DFT results

orthorhombic Rb₂BeSe₂ (Ibam) | r2SCAN+rVV10 | enthalpy of formation: -1.23 eV atom⁻¹
tetragonal NbAs (I4₁md) | PET-OMAD-S (machine-learned potential) | elastic modulus C44: 75.82 GPa | Poisson's ratio (Voigt–Reuss–Hill average): 0.291 | speed of sound (longitudinal, polycrystalline): 5.612 km s⁻¹ | polycrystalline transverse sound velocity: 3.045 km s⁻¹ | Debye temperature from elastic constants: 391.9 K; vs experimental value: Debye temperature 450 K (Weyl semimetal phase, single crystal, calorimetric, thermal relaxation calorimetry)
hexagonal CaCuP (P6₃/mmc) | r2SCAN+rVV10, for the best-conducting or the mean polarisation | interband onset energy (interband ε₂ = 1, best-conducting or average polarisation): 1.80 eV
MgCd(SCN)4 (P21) | an optimally tuned hybrid with spin-orbit coupling | calculated band gap: 7.55 eV
cubic ScRh₂Al (Fm-3m) | phonons alone in r2SCAN, at 300 K | electron λ_mfp (300 K, r2SCAN): 59.0 nm
orthorhombic HfPtCu (Cmcm) | the learned potential PET-MAD, at its own relaxed structure and not DFT's | V0 (MLIP-relaxed structure): 15.64 Å³ per atom | E_f (MLIP energies, MLIP-relaxed geometries): -0.719 eV atom⁻¹ | ΔE_MLIP vs. competing phases (all phases MLIP-relaxed): 104 meV atom⁻¹
K2NiF4-type K₂MnF₄ | r2SCAN+U | enthalpy of formation: -3.01 eV atom⁻¹
triclinic Mn₄F₁₃ (P1) | r2SCAN+rVV10 | enthalpy of formation: -2.77 eV atom⁻¹
rhombohedral RbAgNi₂F₆ (R32) | r2SCAN+U fit to orders | spin-wave bandwidth (total-energy mapping method): 59 meV | Curie-Weiss temperature from energy mapping: -244 K | spin-wave speed c from a spin model fitted to the energies of magnetic orderings: 20.7 km s⁻¹ | mean-field T_N from exchange constants fitted to magnetic orderings: 229 K
tetragonal CsTiF₄ (P4/mmm) | r2SCAN+U | volume per atom: 17.8 Å³ per atom; vs experimental value: CsTiF4 (P4/nmm): volume 16.91 Å³/atom (diffraction)
cubic NaTaKr₂Cl₆ (Fm-3m) | r2SCAN+rVV10 | volume per atom: 28.1 Å³ per atom
TlSe-type KInS₂ | r²SCAN | volume per atom: 25.6 Å³ per atom; vs experimental value: KInS2 (C2/c): volume 27.91 Å³/atom (diffraction)